Magnesium has a first ionization energy of 7.65 eV.

The first ionization energy of the radium atom is 5.28 eV.